DFT results

compound, symmetry, system, theory, remark, result, observed
C26H18N4, #2, -, r²SCAN + spin-orbit coupling, -, r2SCAN+SOC band gap 0.64 eV, -
1T-Se2Ta, #164, uniaxial strain ε = +1.6% along [11-20], BEEF-vdW, -, average volume per atom 24.0 Å3/atom, unstrained Se2Ta (P63/mmc): volume = 21.58 Å³/atom (diffraction)
"a-SiAlON (29 at.% Si, 11.3 at.% Al, 29.3 at.% O and 30.5 at.% N)", -, -, r²SCAN+rVV10, a learned potential made the glass, Cahill-Pohl minimum thermal conductivity at room temperature 1.5 W/(m·K); high-temperature minimum thermal conductivity (Cahill model) 2.0 W/(m·K); longitudinal sound velocity vl 8.64 km/s; shear-wave velocity VS 4.98 km/s, -
B2Fe5SiZr2, #6, -, r²SCAN, -, magnetization M 0.28 Bohr magnetons per atom, -
AlCs2O12Te3, #166, -, r²SCAN, -, average net Bader charge per Cs atom 0.91 e; average net Bader charge per Al atom 2.61 e; average net Bader charge per Te atom 3.50 e; average net Bader charge per O atom -1.24 e, -
Bi2Pd4Sr, #136, -, r²SCAN, -, free-carrier plasma frequency 3.31 eV; RMS Fermi velocity 4.79 ×10⁵ m/s; ρ·λ 23.1 ×10⁻¹⁶ Ω m²; lowest Drude plasma frequency 2.67 eV; maximum plasma frequency 4.31 eV; best-axis ρλ 14.8 ×10⁻¹⁶ Ω m², -
SrMgP3O2N5, P21/c, -, r²SCAN, -, Sr phonon band center 116 cm-1; Mg phonon band center 314 cm-1; P phonon band center 600 cm-1; O phonon band center 497 cm-1; N phonon band center 656 cm-1, -
C7H3FIN, #2, -, r²SCAN+rVV10, -, I 5p orbital occupancy per atom 4.9; occupied I 5p band centre relative to the VBM -1.37 eV; F 2p orbital occupancy per atom 5.2; occupied F 2p band centre relative to the VBM -6.04 eV, -
Ni3Sb4Zr3, #220, 300 K, r²SCAN, -, κ-weighted median phonon speed 2.6 km/s, -
NaO6ScTi2, #15, -, r²SCAN, -, bulk modulus B 81 GPa, -
AlMnRu2, #123, Mössbauer signal from 99Ru nuclei, r²SCAN, -, Ru isomer shift relative to Ru metal -0.25 mm/s; quadrupolar coupling constant at the Ru nucleus 0.22 mm/s; principal component of the electric field gradient at the ruthenium site 2.84 ×10²¹ V/m²; asymmetry parameter η of the Ru EFG tensor 0.50, -
BaIn2, P6/mmm, -, PET-OMAD-S (machine-learned potential), -, Hill shear modulus 16.33 GPa; polycrystalline Young's modulus (Hill) 40.95 GPa; Poisson's ratio (Hill) 0.254; polycrystalline longitudinal sound velocity 2.838 km/s; transverse acoustic velocity vT in polycrystalline form 1.631 km/s; elastic Debye temperature θD 168.0 K, -
Ga0.375In0.625Se, #187, random substitutional alloy, HSE06, -, calculated band gap with SOC 1.33 eV; calculated band-gap bowing 0.23 eV, -
AuCs2Cu2I6, #12, -, r²SCAN+rVV10 shifted to the HSE06 gap, -, "calculated absorption threshold measured from the band-gap energy 0.10 eV; E_onset (direct absorption, α = 10/μm) 0.77 eV; ideal solar cell efficiency η (thickness L = 0.5 μm, direct absorption) 20.2 %", -
AgCl9Mn2Tl3, #164, -, r²SCAN+U+rVV10, -, Tl 6s partial density of states at the Fermi level per eV per Tl atom 0.00; Tl 6p partial density of states at the Fermi level per eV per Tl atom 0.001; Ag 4d partial density of states at the Fermi level per eV per Ag atom 0.42; Mn 3d partial density of states at the Fermi level per eV per Mn atom 0.18; Cl 3p partial density of states at the Fermi level per eV per Cl atom 0.12, -
Tb on In2AsP(001), -, -, r²SCAN, -, γ_int -3.70 J/m^2, -
ilmenite-type ZnGeO3, R-3, -, HSE06, -, optical dielectric constant 3.81; refractive index (RI) 1.95; birefringence Δn 0.045; reflectivity below the band gap 0.104; electronic polarizability αe 5.69 Å³ per formula unit, -
CeNaPu2Se4, #10, -, r²SCAN+rVV10, -, largest sphere-integrated spin magnetisation 5.16 Bohr magnetons, -
C40 TaSi2, P6222, -, r²SCAN, -, mean linear CTE at room temperature 7.2 10⁻⁶/K; mean coefficient of linear thermal expansion from 300 to 1000 K 7.9 10⁻⁶/K; fully quasi-harmonic thermal expansion coefficient at room temperature 7.4 10⁻⁶/K; average Gruneisen parameter at room temperature 1.63; rate of pressure rise with temperature at constant volume at room temperature 4.1 MPa/K; relative volume increase due to zero-point motion 0.46 % of volume, linear thermal expansion coefficient = 8.8 10⁻⁶/K (298 K)
VIrZn2, F-43m, -, r²SCAN, -, convex hull distance ΔE_hull 74 meV/atom; crystal binding energy relative to isolated atoms 3.98 eV atom⁻¹; volumetric mass density 11.5 g/cm3; formation energy with SOC -0.294 eV atom⁻¹, -
C2NOTi4, #166, -, r²SCAN, -, "optical dielectric constant (real part, 633 nm) -1.6; dielectric loss factor ε″ at 633 nm wavelength 4.8", -
Al2Se3, P3m1, at 600 K, r²SCAN+rVV10, -, lattice component of thermal conductivity (κl) 3.6 W/(m·K); κL (isotopically pure) 3.7 W/(m·K); polycrystalline lattice thermal conductivity (100 nm grain size) 2.9 W/(m·K); phonon thermal diffusivity Dph 2.1 mm²/s; constant-volume volumetric heat capacity ρc_v 1.76 MJ/(m³ K); anharmonic phonon linewidth as a percentage of phonon frequency (weighted by heat capacity) 4.1, -
amorphous Ge30Sb15Se37Te18, -, -, r²SCAN+rVV10, a learned potential made the glass; this method failed its lab check; its conductivities tend to be low, Allen–Feldman thermal conductivity κAF at room temperature 0.162 W/(m·K); thermal diffusivity α at room temperature 0.122 mm²/s, -
monoclinic MnNaO2, -, 600 K, r²SCAN+U, -, median mean free path of heat-carrying phonons 6.4 nm; κ-weighted median phonon speed 3.9 km/s; median τ of heat-carrying phonons 1.6 ps, -